The (114) face of orthorhombic Sn4Au4Sr3 (space group Immm, #71) (top layer Au, then Au and Sn) was studied in DFT (r2SCAN), where its surface energy γ equals 0.52 J/m2.
LaAu2Ge2 (space group I4/mmm) was studied in hybrid DFT (HSE06), where its lowest q = 0 optical phonon frequency ν_opt (minus sign if imaginary) equals 30.42 cm-1.
Within DFT (r2SCAN), monoclinic Hg6Ge2O7 (space group C2/m, #12) is found to have a NN Ge–O separation of 1.73 Å and a NN Hg–O separation of 2.13 Å.
Within r2SCAN+rVV10, tetragonal RuC6O6B2F8 (space group I4/m, #87) is found to have an elastic stiffness constant C11 of 34.3 GPa, an elastic stiffness constant C12 of 4.4 GPa, an elastic stiffness constant C13 of 13.7 GPa, an elastic stiffness constant C33 of 33.8 GPa, an elastic stiffness constant C44 of 13.1 GPa and an elastic stiffness constant C66 of 8.9 GPa.
Within r2SCAN+rVV10, C26H30N2NiO4P2S4 (space group P-1) is found to have a Bader volume averaged over N sites of 12.2 Å3, a Bader volume averaged over H sites of 6.3 Å3, a Bader volume averaged over Ni sites of 10.2 Å3, a Bader volume averaged over C sites of 10.8 Å3, a Bader volume averaged over P sites of 6.7 Å3 and a Bader volume averaged over O sites of 15.0 Å3.
Within DFT (r2SCAN), monoclinic V3LaBa2O11 (space group P21/c, #14) is found to have a ΔH_f of -3.13 eV/atom.
TiB (space group Pnma) was studied in DFT-PBEsol, where its DOS within ~0.4 eV of E_F equals 0.542 states/eV per atom, its isotropic shear modulus μ (Hill approximation) equals 199.9 GPa, its E_Hill equals 459.4 GPa, its ν_VRH equals 0.149, its longitudinal sound velocity v_l (polycrystalline) equals 10.17 km s⁻¹ and its isotropic aggregate V_S equals 6.532 km s⁻¹. When it is measured, the Young's modulus is 467 GPa.
Mg4SnS4Te (space group R3m) was studied in DFT-PBEsol (remark: without LO-TO splitting), where its highest-frequency Γ mode without LO–TO splitting equals 347 cm-1.
Within DFT (r2SCAN), orthorhombic Fe2Y5Se2 (space group Cmcm, #63) is found to have a D(E_F) of 0.56 per eV per atom.
Within hybrid DFT (HSE06), tetragonal Hg4SnSe5 (space group I-4, #82) (in the SnCd4Se5 lattice) is found to have a lowest q = 0 optical phonon frequency ν_opt (minus sign if imaginary) of 19.62 cm-1.
Within DFT (r2SCAN), P at the As position (PAs) in hexagonal AuTi4AsN2 (space group P-6m2, #187) (1/4 substitution) is found to have a unit-cell edge length a of 3.098 Å, a c of 12.51 Å, a mean distance between the dopant and its 6 nearest neighbours of 2.528 Å and a change in cell volume per atom of -0.686 %.
Cu3Ba4Si20 clathrate was studied in DFT (r2SCAN), where its elastic stiffness constant C11 equals 131 GPa, its elastic stiffness constant C12 equals 55.2 GPa and its elastic stiffness constant C44 equals 49.4 GPa.
trigonal VNpHgI6 (space group P312, #149) was studied in r2SCAN+U+rVV10, where its conduction-band effective mass equals 15.00 m₀.
Within HSE06 + spin-orbit coupling, electrons in orthorhombic MoBi2O6 (space group Cmce, #64) is found to have a largest ratio of power factor to scattering time at 300 K of 7.1 ×10¹⁰ W/(m K² s), a largest ratio of power factor to scattering time at 600 K of 14 ×10¹⁰ W/(m K² s) and a largest ratio of power factor to scattering time at 900 K of 20 ×10¹⁰ W/(m K² s).
A dilute Ru solute in Rh2Al5 (space group P63/mmc) was studied in DFT (r2SCAN) (remark: it replaces Rh), where its solution energy at the solubility limit equals 0.15 eV and its ΔV equals 0.5 Å³ per solute atom.
non-crystalline Si0.12As0.17Sb0.27Se0.44 was studied in r2SCAN+rVV10 (remark: a learned potential made the glass; its conductivities tend to be high), where its κ_min (Cahill-Pohl, 300 K) equals 0.27 W m⁻¹ K⁻¹, its high-temperature minimum thermal conductivity (Cahill model) equals 0.28 W m⁻¹ K⁻¹, its longitudinal sound velocity v_l equals 2.32 km s⁻¹ and its transverse sound speed c_T equals 1.24 km s⁻¹.
Within r2SCAN+U+rVV10, triclinic TiTl2NaI6 (space group P1, #1) is found to have a mean atomic volume of 38.2 Å3/atom.
Within DFT (r2SCAN), tetragonal Co3HfSc2 (space group P4/mmm, #123) (remark: metallic, and in good metals electrons carry most of the heat) is found to have a Pugh's ratio B/G of 1.59, a longitudinal sound velocity v_L of 5.25 km s⁻¹, a shear wave velocity of 3.07 km s⁻¹, a Debye sound velocity v_D of 3.40 km s⁻¹, a Debye temperature of 405 K and a lower limit of lattice thermal conductivity of 1.0 W m⁻¹ K⁻¹.
Within SevenNet-l3i5 (machine-learned potential), AgInTe2 (space group Pca21) is found to have an isotropic aggregate V_S of 1.295 km s⁻¹ and a Debye temperature (elastic) of 132.8 K. When AgInTe2 (I-42d) is measured, the Debye temperature is 156 K (calorimetric, low-temperature heat capacity). When AgInTe2 (diamond-like, I-42d) is measured, the transverse speed of sound is 1.516 km/s (ceramic, ultrasonic resonance interference).
Within DFT (r2SCAN), monoclinic SnNaBrF2 (space group P21/m, #11) is found to have a b-axis electron effective mass of 0.51 m₀, an effective mass m_n* for electrons 5° away from [10−1] of 0.67 m₀ and an effective mass m_n* for electrons 6° away from [101] of 3.2 m₀.
Within r2SCAN with HSE06 band edges, an O interstitial (O_i) in monoclinic TaTbO4 (space group C2/c, #15) is found to have an unpaired-spin count for q = +2 of 0.00, an unpaired-spin count for q = +1 of 1, an unpaired-spin count for q = 0 of 0.00 and an unpaired-spin count for q = -2 of 0.00.
Within DFT (r2SCAN), rhombohedral Mn4YS8 (space group R-3m, #166) is found to have an elastic stiffness constant C11 of 96.0 GPa, an elastic stiffness constant C12 of 41.7 GPa, an elastic stiffness constant C13 of 27.9 GPa, an elastic stiffness constant C33 of 73.1 GPa, an elastic stiffness constant C44 of 25.4 GPa and an elastic stiffness constant C14 of -3.3 GPa.
Within DFT (r2SCAN), orthorhombic Np2ScNaO8 (space group Cmmm, #65) is found to have an energy offset ΔE to the next same-spin valence band of 0.00 eV.
the tetragonal ZnGa2Se4(001)/orthorhombic AlInN2(100) [wurtzite (11-20)] heterointerface, lattice match 2 was studied in r2SCAN+rVV10 with HSE06 band edges, where its band offset VBM(ZnGa2Se4) − VBM(AlInN2) equals 0.0535 eV and its band offset CBM(ZnGa2Se4) − CBM(AlInN2) equals -0.0334 eV.